Simulation summary

Calculations on Hg3MnS4 in Pmn21, orthorhombic with r2SCAN+rVV10 yield a magnetic moment per atom of 0.0 μB per atom. Calculations on orthorhombic O4Sr2V with r2SCAN+U shifted to the HSE06 gap yield a RI (long-wavelength limit) of 1.91, an ε_inf of 3.63, an optical constant n at 589 nm of 1.95, a long-wavelength refractive-index anisotropy of 0.008, a refractive-index anisotropy at 589 nm of 0.011 and a photon energy hν at the 1 per micron onset of direct absorption of 2.94 eV. In the lab, O4Sr2V (I4/mmm) shows an electronic permittivity of 5.83 (polycrystal, 280 K, Lorentz fit to infrared reflectivity). With DFT (r2SCAN), we obtain for NbPt8Zn2 in C2/m a reflectance at 450 nm of 63 %, a reflectance at 550 nm of 61 %, a reflectance at 633 nm of 61 % and a reflectance at 650 nm of 61 %. With DFT (r2SCAN), we obtain for rock-salt niobium monocarbide in Fm-3m, cubic (remark: without LO-TO splitting) a highest phonon wavenumber at q = 0 (without LO–TO splitting) of 512 cm-1. In the lab, it shows a zone-centre TO phonon of 17 THz (zone-centre optical mode, TO and LO not distinguished). Calculations on AuBi2Sb2 in C2/m, monoclinic with r2SCAN+rVV10 yield a stiffness coefficient c46 of 9.4 GPa. Calculations on Al2MnV in F-43m, cubic with DFT (r2SCAN) yield a density of electronic states at ε_F of 0.48 per eV per atom. Calculations on the Cu5Rh (100) surface in Cmmm, orthorhombic (film 7.3 angstroms in thickness) with HISS (remark: doubtful) yield a mean density of states in a window of roughly ±0.2 eV centred on E_F of 0.224 states/eV per atom. Calculations on TiMnFeGa in F-43m with DFT (r2SCAN) yield a rigidity modulus of 60.8 GPa, a Young modulus of 154 GPa, a Poisson coefficient of 0.27, a ρ of 6.93 g/cm³, a bulk modulus under hydrostatic loading of 112 GPa and a universal elastic anisotropy (A_U) of 1.9.